First-principles data

Within DFT-r2SCAN, the (001) facet of monoclinic magnesium metasilicate [C2/m] (22.2-Å-thick slab) is found to have a surface formation energy of 1.7 J/m^2. Ca2VReO6 [P21/c] was studied in DFT-r2SCAN, where its density equals 6.11 g/cm³, its ΔE vs. competing phases equals 29 meV atom⁻¹, its cohesion energy equals 6.02 eV per atom and its total density of states (TDOS) at EF equals 0.09 per eV per atom. K2PtH6 [Fm-3m] was studied in DFT-PBE, where its density equals 3.34 g/cm³, its ΔE vs. competing phases equals -85 meV atom⁻¹ and its cohesion energy equals 2.73 eV per atom. Cd2WS4Br2 [Cm] was studied in r2SCAN+rVV10, where its enthalpy of formation equals -0.6 eV per atom. orthorhombic ordered Sn0.75Si0.25O2 [Cmmm] was studied in rigid-ion Morse (force field), where its lowest optical phonon frequency at Γ (imaginary shown as negative) equals 157.6 cm-1. trigonal Th2N2Se [P-3m1] was studied in DFT-HSE06, where its theoretical smallest direct gap equals 2.47 eV. Within DFT-HSE06, rhombohedral SiBiPo3 [R-3] is found to have a theoretical energy gap of 0.2 eV. Within r2SCAN+rVV10, tetragonal CsLu2O4H [I4mm] is found to have a total magnetic moment per atom of 0.0 μB/atom. Within DFT-HSE06, rhombohedral Y2NaKTe4 [R-3m] is found to have a theoretical energy gap of 1.9 eV. Within r2SCAN+rVV10, triclinic GaGeO6P [P1] is found to have a total magnetic moment per atom of 0.0 μB/atom. Within r2SCAN+rVV10, trigonal CdPbCl6 [P312] is found to have an interlayer sliding barrier of 1.06 meV Å⁻² and a sliding energy barrier (higher value if there are two interlayer gaps) of 1.06 meV Å⁻². triclinic NbSCl3 [P-1] was studied in r2SCAN+rVV10, where its density equals 3.04 g/cm³ and its cohesion energy equals 4.18 eV per atom. hexagonal IrLi2C [P6/mmm] was studied in r2SCAN+rVV10, where its atomic volume equals 12 Å3/atom. ZnTe [R3m] was studied in DFT (LDA), where its atomic volume equals 27 Å3/atom. As measured, ZnTe (F-43m) has a volume of 28.08 Å³/atom (diffraction). Within DFT-PBE, Cs3AuSe [Cmcm] is found to have an enthalpy of formation of -0.7 eV per atom. monoclinic Ir4B5 [C2/m] was studied in DFT-PBE, where its density equals 14.37 g/cm³, its ΔE vs. competing phases equals 50 meV atom⁻¹, its cohesion energy equals 6.87 eV per atom and its total density of states (TDOS) at EF equals 0.23 per eV per atom. cubic Cu2Mg [Fd-3m] was studied in DFT-PBEsol, where its bulk elastic modulus equals 105 GPa. As measured, it has a bulk modulus of 89.4 GPa (Voigt average from measured stiffnesses). tetragonal In2AlN2P [I-4m2] was studied in DFT-PBEsol, where its enthalpy of formation equals -0.3 eV per atom. Within DFT-r2SCAN, Na2ZrTeO6 [P21/c] is found to have an electron density-of-states effective mass of 0.99 m_e, a minimum directional electron effective mass of 0.53 m_e, an effective electron mass mn* in the direction of largest mass of 0.56 m_e, an energy separation to the next conduction band at the CBM of 0.93 eV, a m*_DOS,h of 5.97 m_e and a hole effective mass in the lightest direction of 3.65 m_e. Within DFT-PBE, monoclinic tin(IV) oxide [Cc] is found to have a theoretical energy gap of 2.2 eV. Measurements on SnO2 (P42/mnm) find a band gap of 3.6 eV (bulk). Within DFT-PBEsol, tetragonal ordered AlP0.5Sb0.5 [P-4m2] (uniaxial [001] strain of -0.75%) is found to have a lattice parameter a of 4.111 angstrom, a c-axis length of 5.771 angstrom, a density of 3.519 g/cm³, a mean nearest-neighbor separation of 2.468 angstrom, a shortest P–neighbor distance in the first coordination shell of 2.421 angstrom and a distance from phosphorus to the furthest atom in its first coordination sphere of 2.421 angstrom. Within DFT-PBEsol, B2 YRh is found to have a conduction-electron mean free path at 300 K of 22.14 nm. Within BLYP, α′-InAg3 is found to have a mean density of states in a window of roughly ±0.2 eV centred on EF of 0.348 states/eV per atom and a mean carrier speed at the Fermi energy of 11.28 10⁵ m/s. Within r2SCAN+D4, tetragonal ZrP2S6 [P4_2/m] is found to have a total magnetic moment per atom of 0.0 μB/atom. Within PET-OMAD-S (machine-learned potential), cubic NbZr3C4 [Pm-3m] is found to have an atomic volume of 12 Å3/atom. orthorhombic strontium titanium trioxide [Amm2] (under an applied pressure of 4.5 GPa) was studied in DFT-PBEsol, where its orientationally averaged electronic relative permittivity εr,∞ equals 6.317 and its long-wavelength refractive index n∞ averaged over polarisation directions equals 2.513. Experiment gives SrTiO3 (Pm-3m) at ambient pressure an electronic permittivity of 6.2 (square of refractive index) and a refractive index of 2.41 (visible light). Within DFT-PBEsol, zinc-blende aluminium arsenide (-2% (111) biaxial strain) is found to have an average electron effective mass of 0.31 m_e. In experiments on unstrained AlAs (zincblende, F-43m), the electron mass is 0.35 m_e (300 K). cubic BiRhLi2 [F-43m] was studied in a learned potential, quasi-harmonic to first order, on a structure that the potential relaxed and DFT didn't, where its orientationally averaged coefficient of linear thermal expansion α at 300 K from a machine-learned interatomic potential equals 16.0 10⁻⁶/K, its average coefficient of linear thermal expansion between 300 and 1000 K from a machine-learned interatomic potential equals 17.2 10⁻⁶/K, its Grüneisen γ (300 K, ML potential) equals 1.59, its (∂P/∂T)_V at 300 K from a machine-learned interatomic potential equals 3.70 MPa/K, its lattice thermal expansion coefficient (1/a)(da/dT) at 300 K with an ML potential equals 16.0 10⁻⁶/K and its linear thermal expansivity parallel to b at T = 300 K (machine-learned force field) equals 16.0 10⁻⁶/K. Within DFT-r2SCAN, tetragonal Np3Rb2O10 [I4/mmm] is found to have a density of 7.56 g/cm³ and a cohesion energy of 5.61 eV per atom. fluorite-type Ga2Au (-1.5% (001) biaxial strain) was studied in PET-OMat-S (machine-learned potential), where its atomic volume equals 20 Å3/atom. As measured, unstrained Ga2Au (Fm-3m) has a volume of 18.57 Å³/atom (diffraction). Within DFT-PBE, tetragonal W2CaB2 [I4/mmm] is found to have a density of 8.80 g/cm³, a cohesion energy of 6.15 eV per atom and a total density of states (TDOS) at EF of 0.37 per eV per atom. Within DFT-r2SCAN, rhombohedral TiCdBi2O6 [R3] is found to have an enthalpy of formation of -1.9 eV per atom.